Q: What does r2SCAN+U give for monoclinic BaO4Ti2 (Cm)?
A: The computed bandgap is 0.00 eV.

Task: estimate the HSE result for orthorhombic CaO3Zn2 (Immm).
Answer: computed bandgap 2.95 eV

Q: What does TASK give for tetragonal Fe5Si7 (I4mm) (-3% (001) biaxial strain)?
A: The computed bandgap is 0.00 eV.

Task: estimate the HSE result for trigonal CaSe3Sr2 (P-3m1).
Answer: computed bandgap 3.00 eV

Task: estimate the HSE result for RbYIn2Cl6 (R3).
Answer: computed bandgap 4.33 eV

Q: What does HISS give for orthorhombic Ba2InSmTe5 (Cmc21) (lattice parameters and atomic positions from r2SCAN+rVV10) (remark: 4f levels left out)?
A: The computed bandgap is 1.61 eV.

Q: What does HSE give for monoclinic manganese thiophosphate (C2/m)?
A: The computed bandgap is 2.98 eV.
Experiment gives it an optical gap of 3.0 eV (monoclinic).

Q: What does r²SCAN give for orthorhombic CuGaOSc4 (Cmcm)?
A: The computed bandgap is 0.00 eV.

Q: What does HSE12s give for Ti2Ru7 (Fmmm) (+1% uniaxial strain along [001])?
A: The computed bandgap is 0.00 eV.

Q: What does HSE give for rhombohedral Cl2CsK (R-3m)?
A: The computed bandgap is 6.33 eV.

Task: estimate the HISS result for a nanosheet of monoclinic Pt3S5Se5Ti2 (Cm) (2L) (remark: doubtful: the cells may differ in a second way, such as a distortion that only some of them made, so their differences needn't come from the stated change).
Answer: computed bandgap 1.12 eV

Task: estimate the r²SCAN result for orthorhombic Nb2SnV (Ama2).
Answer: computed bandgap 0.00 eV

Q: What does HSE give for monoclinic C2H2Cl4 (P21/c)?
A: The computed bandgap is 6.71 eV.

Q: What does HSE give for a nanosheet of neptunyl(VI) fluoride?
A: The computed bandgap is 3.56 eV.

Q: What does AM05 give for Mo15Sn2Se19 (R-3c) (-1% biaxial strain in the (0001) plane)?
A: The computed bandgap is 0.00 eV.

Task: estimate the LC-ωPBE result for rhombohedral tellurium (R-3) (under 1.5 GPa pressure).
Answer: computed bandgap 4.94 eV
Experimentally, Te (trigonal) at ambient pressure has a band gap of 0.33 eV (thermal gap).

Task: estimate the CAM-B3LYP result for Cu2AlInO4 (R-3m) (on the lattice of Cu2InGaO4).
Answer: computed bandgap 5.15 eV

Task: estimate the HSE result for orthorhombic Al4As4GaSb (Imm2) (-0.75% (001) biaxial strain).
Answer: computed bandgap 1.66 eV

Task: estimate the r²SCAN result for KCuThS3 (Cmcm).
Answer: computed bandgap 2.26 eV
Experimentally, KCuThS3 (Cmcm) has a band gap of 2.95 eV (optical measurement).

Q: What does HSE give for trigonal Cl6CsLiSe (P312)?
A: The computed bandgap is 3.90 eV.

Q: What does r²SCAN give for triclinic Hg2Mg4S5Te (P1)?
A: The computed bandgap is 1.76 eV.

Task: estimate the PBEsol+DMFT result for Co5B2 (C2/c).
Answer: computed bandgap 0.00 eV

Task: estimate the r²SCAN result for tetragonal FeMn3Ti4 (I4/mmm) (+1.6% [001] uniaxial strain, lateral dimensions fixed).
Answer: computed bandgap 0.00 eV

Q: What does r²SCAN give for tetragonal BaCu6P2 (P4/mmm)?
A: The computed bandgap is 0.00 eV.